Crystal	Symmetry	System	experimental value	Functional	Result
Li3PdSi	P213	-	-	r2SCAN+rVV10	mass density 3.65 g cm⁻³; atomization energy per atom 3.31 eV per atom; total DOS at the Fermi energy 0.186 per eV per atom
hexagonal Fe₃Sn₂Sb	P6/mmm, hexagonal	-	-	PBE	mean atomic volume 18.2 A^3/atom
rhombohedral Zn₃WO₆	R3, rhombohedral	-	-	HSE06	calculated minimum vertical gap between the valence and conduction bands 4.24 eV; calculated band gap including spin-orbit coupling 4.18 eV; mass density 7.27 g cm⁻³; energy above the convex hull of competing phases 64 meV per atom
tetragonal BaTcCoAs₂	I4̄m2, tetragonal	-	-	PBEsol	mass density 7.35 g cm⁻³; total DOS at the Fermi energy 0.49 per eV per atom
tetragonal W₂Si₃	I4/mmm, tetragonal	-	-	r2SCAN	DOS within ~0.2 eV of EF 0.537 states/eV per atom; Drude ħω_p (rms average over x, y and z) 5.380 eV; basal-plane Drude plasma energy ħω_p 5.600 eV; bare c-axis plasma frequency ωp,c 4.910 eV; directionally averaged resistivity–mean free path product 9.578 10⁻¹⁶ Ω m²; ρλ figure of merit for basal-plane transport 8.644 10⁻¹⁶ Ω m²
YGa2	P6/mmm	+1.2% biaxial strain in the (0001) plane	unstrained YGa2 (AlB2 type, P6/mmm): a = 4.217, c = 4.111 Å	PBEsol	a 4.210 Å; lattice parameter c 3.998 Å; mass density 6.179 g cm⁻³; ⟨dNN⟩ 2.669 Å; minimum first-shell coordination distance d_min of Y 3.147 Å; maximum first-shell bond length around yttrium 3.147 Å
orthorhombic AlTaO₄ (aluminium tantalate)	Cmmm, orthorhombic	-	-	r2SCAN	ε_inf 4.27; wavenumber of the lowest optical phonon at the Γ point 101 cm⁻¹; highest zone-centre phonon wavenumber with the longitudinal-optical (LO) correction 860 cm⁻¹; average frequency ω_avg of the polar lattice vibrations 127 cm⁻¹
tetragonal Ca₂CuO₂Br₂	I4/mmm, tetragonal	-	-	r2SCAN linear response, Monte Carlo	linear-response Néel temperature TN 234 K
trigonal LaYO₂Se	P3m1, trigonal	-	-	r2SCAN	formation energy -3.38 eV per atom
tetragonal Rh₃Zn₂Al₂	I4/mmm, tetragonal	-	-	r2SCAN	formation energy -0.85 eV per atom
monoclinic ordered Rb₀.₅K₀.₅Sn₂	Cm, monoclinic	-	-	r2SCAN	mass density 4.69 g cm⁻³; energy above the convex hull of competing phases 22 meV per atom; atomization energy per atom 2.69 eV per atom; total DOS at the Fermi energy 0.06 per eV per atom
hexagonal NbC (niobium(IV) carbide)	P6₃/mmc, hexagonal	in the NbN lattice	unstrained NbC (B1, Fm-3m): shear modulus 188 GPa (300 K); unstrained NbC (Fm-3m): Young's modulus 455 GPa (nanoindentation)	r2SCAN	DOS within ~0.2 eV of EF 0.516 states/eV per atom; isotropic shear modulus μ (Hill approximation) 131.8 GPa; Hill Young's modulus EH 353.4 GPa; C11 653.4 GPa; C12 256.8 GPa; C13 216.0 GPa
tetragonal CoNiSi₄	P4/mmm, tetragonal	substitutional Cu on the Ni site, 1-in-4 replacement	-	MACE-MPA-0 (machine-learned potential)	ΔE_sub 1.96 eV
cubic CaRhBi	F4̄3m, cubic	-	-	r2SCAN	mass density 7.94 g cm⁻³; energy above the convex hull of competing phases 147 meV per atom; atomization energy per atom 3.79 eV per atom; total DOS at the Fermi energy 0.90 per eV per atom
Li2MgSe2	P-3m1	-	-	HSE06	calculated minimum vertical gap between the valence and conduction bands 3.79 eV
GdTaOs2	Fm-3m	-	-	r2SCAN	mass density 16.89 g cm⁻³; atomization energy per atom 7.17 eV per atom; total DOS at the Fermi energy 0.15 per eV per atom
rhombohedral ScBr₃ (scandium tribromide)	R3̄, rhombohedral	-	ScBr3 (FeCl3 type, R-3): density 3.93 g/cm³ (298 K)	PBE	mass density 3.26 g cm⁻³; energy above the convex hull of competing phases -662 meV per atom; atomization energy per atom 3.81 eV per atom
LiCoAlF6	P42nm	-	-	r2SCAN+U	mass density 3.71 g cm⁻³; energy above the convex hull of competing phases -2 meV per atom
orthorhombic NbCO₄	Cmm2, orthorhombic	-	-	r2SCAN+D4	wavenumber of the softest optical phonon 76 cm⁻¹; highest zone-centre phonon wavenumber with the longitudinal-optical (LO) correction 1798 cm⁻¹; total width Δω of the hyperbolic spectral ranges 791 cm⁻¹; wavenumber of the lowest infrared-active vibration 76 cm⁻¹
orthorhombic CuAl₂SbSe₂	Cmc2₁, orthorhombic	-	-	r2SCAN	CBM effective mass 0.20 mₑ
orthorhombic ReOs₆	Pnma, orthorhombic	-	-	r2SCAN	shear elastic modulus 274 GPa; modulus of elasticity in tension 678 GPa
NaCl-type yttrium monoselenide	-	-	-	PBEsol	DOS within ~0.2 eV of EF 0.495 states/eV per atom; avg. Fermi velocity vF 8.500 10⁵ m/s; Drude ħω_p (rms average over x, y and z) 6.513 eV; directionally averaged resistivity–mean free path product 10.47 10⁻¹⁶ Ω m²
cubic InB₃N₄	P4̄3m, cubic	-	-	GFN1-xTB (tight binding)	CBM effective mass 0.65 mₑ
tetragonal TiTaZrAl₅	P4/mmm, tetragonal	-	-	PBEsol	minimum optical phonon frequency ω_min at the Γ point (imaginary modes negative) 137.3 cm⁻¹